Calculated properties

1. F [Fmmm], at a pressure of 4 GPa: r²SCAN+rVV10 mean electron effective mass 1.30 m_e
2. AuInSn [F-43m]: PET-OMAD-S (machine-learned potential) volume 24.0 Å³/atom
3. BiBO$_{3}$ [P2$_{1}$/c]: hybrid DFT (HSE06) calculated least direct gap 4.43 eV, calculated band gap with spin-orbit coupling 3.95 eV
4. C$_{8}$H$_{10}$MnN$_{4}$O$_{6}$ [P2$_{1}$/c]: r²SCAN+rVV10 electrons per atom (filled shells, N 2p) 3.2, band centre from the valence band top (filled shells, N 2p) -6.30 eV, electrons per atom (filled shells, H 1s) 0.5, band centre from the valence band top (filled shells, H 1s) -8.39 eV
5. DyPtSb [F-43m], point defect Sn$_{Sb}$, at the allowed chemical potentials that minimize its formation energy: r²SCAN with HSE06 band edges formation energy with Fermi level in mid gap -0.44 eV
6. P63/mmc La(0001) on Pmn21 Cu3PSe4(010): r²SCAN+rVV10 with HSE06 band edges (remark: this method failed a lab check: a barrier's change between two metals on one substrate) electron barrier 0.38 eV, hole barrier 0.70 eV
7. Y$_{2}$MnCuC [P4/mmm]: DFT (r2SCAN) field gradient Vzz (Y) -19.0 ×10²¹ V/m², field gradient's asymmetry (Y) 0.19, field gradient Vzz (Mn) -20.0 ×10²¹ V/m², field gradient's asymmetry (Mn) 0.00, quadrupole coupling size (Mn) 159 MHz, highest NQR line (Mn) 47.8 MHz
8. SiC [R-3m]: DFT (PBEsol) volume 11.0 Å³/atom; vs measured: SiC (24-layer polytype, R3m): volume = 10.37 Å³/atom (diffraction)